DFT results

With PET-OMAD-S (machine-learned potential), we obtain for FeB-type TiSi (Pnma) a ΔEf of -0.86 eV atom⁻¹. Experiment gives it a formation enthalpy of -143 kJ/mol (mass spectrometry).
Calculations on Rb2MnBr4 (I4/mmm) with PBEsol+SOC (remark: not the ground state) yield a maximum site-projected spin moment of 4.395 Bohr magnetons and a largest absolute orbital contribution to an atom's magnetic moment of 0.008 Bohr magnetons.
With r2SCAN, we obtain for Ba2Ca2OSe2F2 (I4/mmm) a me* (∥ ab) of 0.80 m_e and an electron effective mass along c of 0.55 m_e.
Calculations on Ta3Ru3Pt2 (Pmmm) with r2SCAN yield a volume of 15.4 Å³/atom.
Calculations on calcite-type VBO3 (R-3c) with r2SCAN yield an elastic shear modulus of 94 GPa and a Young modulus of 244 GPa.
With r²SCAN+U, we obtain for NiSc2HfO6 (R3) (remark: the magnetic order is undecided) a maximum on-site magnetic moment of 1.71 Bohr magnetons, a Js of 0.20 T and an energy of the lowest non-ferromagnetic order relative to the ferromagnetic state of -0.1 meV per magnetic atom.
With r²SCAN+rVV10 shifted to the HSE06 gap, we obtain for C4H6NO5Rh (P21/c) a refractive index n along [100] at λ = 589 nm of 1.76, a refractive index nb at 589 nm of 1.97 and an index of refraction at 589 nm for light polarized perpendicular to the ab-plane of 3.10.
Calculations on ScAs3S6 (P21/m) with r²SCAN with spin–orbit coupling (remark: The undoped crystal's own electrons and holes change the coefficient by 10 μV/K or more up to 10¹⁸ per cm³ at 600 K and up to 10¹⁹ at 900 K, and the second set's often at heavier doping and lower temperature too. Those values, of which some even have their sign reversed, hang on the gap, and on giving electrons and holes the same relaxation time. r2SCAN usually makes a gap too narrow. HSE06 gives these bands a gap of 1.25 eV) yield a ratio of electrical conductivity to relaxation time along the highest-conductivity axis at 600 K without doping of 0.011 ×10¹⁸ per Ω m s, a ratio of electrical conductivity to relaxation time along the highest-conductivity axis at 900 K without doping of 0.21 ×10¹⁸ per Ω m s, an undoped electrical conductivity over relaxation time along the second principal axis at 600 K of 0.0019 ×10¹⁸ per Ω m s, an undoped electrical conductivity over relaxation time along the second principal axis at 900 K of 0.031 ×10¹⁸ per Ω m s, a σ/τ (no doping, third principal direction, T = 600 K) of 0.0015 ×10¹⁸ per Ω m s and a σ/τ (no doping, third principal direction, T = 900 K) of 0.023 ×10¹⁸ per Ω m s.
With r2SCAN, we obtain for TiPtSi (F-43m) a powder SHG coefficient of 23.9 pm/V, a maximum SHG coefficient d for parallel pump and harmonic polarizations of 32.7 pm/V, a refraction index of 4.033 and a Miller δ of 0.007 pm/V.
With PBEsol, we obtain for MgCdHgTe3 (Imm2) a volume of 34.0 Å³/atom.
With r2SCAN, we obtain for Mg8RuIr2 (Immm) a n(Ru 4d) per atom summed over filled states of 8.3, a Ru 4d-band center vs. EF (occupied states) of -1.42 eV, a n(Ir 5d) per atom summed over filled states of 8.8 and an Ir 5d-band center vs. EF (occupied states) of -2.20 eV.
With HSE06 with spin–orbit coupling, we obtain for an AlGaP (Al fraction 0.5625)/InAlP (In fraction 0.375) heterostructure on a (001) In0.375Al0.625P substrate an Ec(In0.375Al0.625P) - Ec(Al0.5625Ga0.4375P) of 0.140 eV, an Ev(Al0.5625Ga0.4375P) - Ev(In0.375Al0.625P) of 0.171 eV, a theoretical bandgap of Al0.5625Ga0.4375P of 1.879 eV and a theoretical bandgap of In0.375Al0.625P of 2.189 eV.